{"compound": "BaFe₈As₄", "space_group": "#87", "method": "r2SCAN", "average partial charge on barium by Bader partitioning [e]": 1.31, "average partial charge on iron by Bader partitioning [e]": 0.33, "average partial charge on arsenic by Bader partitioning [e]": -0.99}
{"compound": "SrHg₂Al₂", "space_group": "#139", "method": "r2SCAN+rVV10", "enthalpy of formation [eV/atom]": -0.37}
{"compound": "BiInₓLu₁₋ₓO₃ (x = 0.75)/KNbO₃ heterostructure, strained to KNbO₃ (001)", "method": "a dielectric-dependent hybrid with spin–orbit coupling", "remark": "this method failed a lab check: barrier for electrons", "band offset CBM(KNbO₃) − CBM(BiIn₀.₇₅Lu₀.₂₅O₃) [eV]": -1.598}
{"compound": "ZrZn₂Al₅", "space_group": "#139", "method": "r2SCAN", "magnitude of the Zn quadrupole coupling constant [MHz]": 3.06, "highest Zn NQR frequency [MHz]": 0.918}
{"compound": "dicalcium hexaborate", "space_group": "#14", "system": "O self-interstitial (Oᵢ), under the most favorable growth conditions for the defect", "method": "r2SCAN with HSE06 band edges", "remark": "further charges may be stable", "defect formation energy E^f for a mid-gap Fermi level [eV]": 1.22}
{"compound": "C₁₈H₁₂N₆O₄Zn", "space_group": "#5", "method": "r2SCAN+rVV10", "electric field gradient Vzz at Zn [×10²¹ V/m²]": 2.67, "Zn-site field-gradient asymmetry parameter": 0.10, "magnitude of the Zn quadrupole coupling constant [MHz]": 7.87, "highest Zn NQR frequency [MHz]": 2.35}
{"compound": "Ag₂InBS₄", "space_group": "#82", "system": "(001) in-plane biaxial strain of +3%, no out-of-plane cell relaxation", "method": "sX-LDA", "calculated electronic band gap [eV]": 1.78}
{"compound": "Mg₃Ni₂PdIn₃", "space_group": "#189", "method": "r2SCAN", "reflectance at 450 nm [%]": 60, "reflectance at 550 nm [%]": 54, "reflectance at 633 nm [%]": 54, "reflectance at 650 nm [%]": 55}
{"compound": "La₃Al₂O₇", "space_group": "#139", "method": "r2SCAN", "lightness (L*)": 38, "color coordinate a*": 6, "CIELAB b*": -8, "CIELAB chroma C*": 10}
{"compound": "Mn₂ZrF₈·6H₂O", "space_group": "#15", "method": "r2SCAN+U+rVV10 and HSE06", "static dielectric constant": 6.4}
{"compound": "Mg₂VO₃", "space_group": "#71", "method": "r2SCAN+U", "enthalpy of formation [eV/atom]": -2.74}
{"compound": "Ca₂TiSnSi₂O₁₀", "space_group": "#2", "system": "Al replacing Si (AlSi)", "method": "r2SCAN with HSE06 band edges", "no. of unpaired electrons for defect charge +2": 1, "no. of unpaired electrons for defect charge +1": 0.00, "no. of unpaired electrons for defect charge 0": 1, "no. of unpaired electrons for defect charge -1": 0.00}
{"compound": "C₆H₁₂MnN₈O₂", "space_group": "#15", "method": "r2SCAN+rVV10", "manganese 3d occupation number per atom": 5.2, "centroid of the occupied Mn 3d PDOS (E_VBM = 0) [eV]": -1.94, "carbon 2p occupation number per atom": 2.6, "centroid of the occupied C 2p PDOS (E_VBM = 0) [eV]": -6.52, "oxygen 2p occupation number per atom": 5.1, "centroid of the occupied O 2p PDOS (E_VBM = 0) [eV]": -5.74}
{"compound": "CmFePO", "space_group": "#129", "method": "HSE06", "calculated electronic band gap [eV]": 0.97}
{"compound": "glassy Sb₀.₄₁Te₀.₃₃Ge₀.₂₆", "method": "r2SCAN+rVV10", "remark": "a learned potential made the glass", "density [g/cm3]": 5.910, "elastic modulus [GPa]": 33.557, "average coordination number": 3.113, "bond length (mean) [Å]": 2.791, "formation energy relative to the pure elements [eV/atom]": 0.087}
{"compound": "Ba₄AsN", "space_group": "#10", "method": "r2SCAN+rVV10", "ΔE_hull [meV atom⁻¹]": 114, "atomization energy per atom [eV/atom]": 3.57, "density [g/cm3]": 4.09}
{"compound": "InCuO", "space_group": "#166", "method": "MACE-MPA-0 (machine-learned potential)", "remark": "doubtful: it relaxed to a cell whose proportions differ from the given one's by over 8%", "Voigt–Reuss–Hill shear modulus [GPa]": 6.34, "Young's modulus E in the Hill approximation [GPa]": 18.32, "elastic tensor component C11 [GPa]": 77.62, "elastic tensor component C12 [GPa]": 54.71, "elastic tensor component C13 [GPa]": 42.54, "elastic tensor component C33 [GPa]": 64.85}
{"compound": "calcium metatantalate", "space_group": "#62", "method": "r2SCAN", "volume [Å³/atom]": 12.4, "experiment": "volume 12.41 Å³/atom (diffraction)"}
{"compound": "C₁₂H₁₅ClFN", "space_group": "#4", "method": "r2SCAN+rVV10 shifted to the HSE06 gap", "refractive index in the long-wavelength limit": 1.67, "electronic contribution to the dielectric constant": 2.78, "n at 589 nm": 1.70, "optical birefringence (λ → ∞)": 0.230, "Δn at 589 nm": 0.253, "νd": 33}
{"compound": "Hf3SnO8", "space_group": "P2", "method": "r2SCAN shifted to the HSE06 gap", "refractive index in the long-wavelength limit": 2.00, "electronic contribution to the dielectric constant": 4.01, "n at 589 nm": 2.04, "optical birefringence (λ → ∞)": 0.058, "Δn at 589 nm": 0.061, "νd": 46}
{"compound": "Ra₃HfSn₂O₉", "space_group": "#164", "system": "tin-119 Mössbauer spectra", "method": "r2SCAN", "isomeric shift of Sn referred to CaSnO₃ or SnO₂ [mm/s]": 0.12, "Mössbauer quadrupole splitting of tin [mm/s]": -0.01, "electric field gradient Vzz at Sn [×10²¹ V/m²]": 0.112, "Sn-site field-gradient asymmetry parameter": 0.00}
{"compound": "AgPt₂Se₄", "space_group": "#10", "method": "r2SCAN", "mean Bader basin volume V_Bader of Ag [Å³]": 22.0, "mean Bader basin volume V_Bader of Pt [Å³]": 19.1, "mean Bader basin volume V_Bader of Se [Å³]": 24.1}
{"compound": "Ni₂SnSb", "space_group": "#59", "method": "r2SCAN", "remark": "metallic, and in good metals electrons carry most of the heat", "Pugh ratio (K/G)": 2.13, "longitudinal wave velocity [km s⁻¹]": 4.88, "transverse sound velocity [km s⁻¹]": 2.62, "mean acoustic wave velocity [km s⁻¹]": 2.93, "θ_Debye [K]": 339, "lower limit of lattice thermal conductivity [W m⁻¹ K⁻¹]": 0.85}
{"compound": "Cu₄Au₄In", "space_group": "#87", "method": "r2SCAN", "interband ε2 averaged over 800–2500 nm": 43}